Formula; Symmetry; Case; Functional; Remark; Result; measured
BaHI; P4/nmm; -; HSE06+D3; -; formation energy from the elements -1.47 eV atom⁻¹; -
Cs2GeI4; Fmm2; -; r²SCAN+rVV10; -; "crystal density 4.35 g cm⁻³; E_compound − E_competing phases 14 meV/atom; cohesive energy (E_coh) 2.80 eV atom⁻¹"; -
Ni4Ga5; R-3m; -; DFT (PBE); -; calculated E_g 0.00 eV; -
breithauptite (NiSb); -; at 10 GPa; DFT (PBEsol); -; "wavenumber of the lowest-lying optical phonon at the Brillouin zone centre (negative if imaginary) 158.2 cm⁻¹; ρ_ab (phonon-limited, 300 K) 6.282 μΩ-cm; ρ_c (phonon-limited, 300 K) 8.260 μΩ-cm; electron-phonon coupling constant λ 0.241; mean free path l_e of conduction electrons at room temperature 15.17 nm"; -
SnPtS4; P2/m; freestanding sheet, 2 monolayers; rev-vdW-DF2; -; cleaving energy 0.38 J/m2; -
rhombohedral MoS2; -; -; r²SCAN+D4; -; conduction-band effective mass 0.71 m0; MoS2 (P63/mmc): electron mass = 0.85 m_e (approximate, electron-doped surface layer, density of order 1e13 cm-2, ARPES)
cubic diamond (C); -; -; GW (G0W0 from LDA); -; calculated minimum vertical band gap 7.366 eV; smallest direct gap = 7.02 eV (diamond, single crystal, 295 K, type IIb, optical)
ZnCr2O2Cl4; Cm; -; DFT (r2SCAN); -; "crystal density 3.10 g cm⁻³; E_compound − E_competing phases 19 meV/atom; cohesive energy (E_coh) 3.94 eV atom⁻¹"; -
fcc Ag; -; -; DFT (PBE); -; near-Fermi-level density of states (DOS, window half-width ≈ 0.4 eV) 0.276 states/eV per atom; -
AlH3; R-3c; at 4.5 GPa; HSE06@PBE; -; calculated minimum vertical band gap 4.294 eV; AlH3 (R-3c) at ambient pressure: optical gap = 3.72 eV (powder, UV-vis diffuse reflectance absorption edge)
Rb3NiCl5; P63/mcm; -; r²SCAN+U; the magnetic order is undecided; magnetic moment 0.22 μB per atom; -
MnSSe; P2/m; -; hybrid DFT (HSE06); -; max. atomic spin moment m_s 3.547 μB; -
LaVO4; I41/a; -; DFT (PBE); -; atomic volume 13.7 Å^3/atom; LaVO4 (P21/c): volume = 13.91 Å³/atom (diffraction)
NiCuAl; P3m1; -; DFT (r2SCAN); -; incompressibility 152 GPa; -
ZrCu4Sn; F-43m; -; DFT (PBE); -; atomic volume 15.3 Å^3/atom; -
Cs3Au3P2; R-3m; -; r²SCAN+rVV10; -; "crystal density 6.99 g cm⁻³; E_compound − E_competing phases -132 meV/atom; cohesive energy (E_coh) 3.21 eV atom⁻¹"; -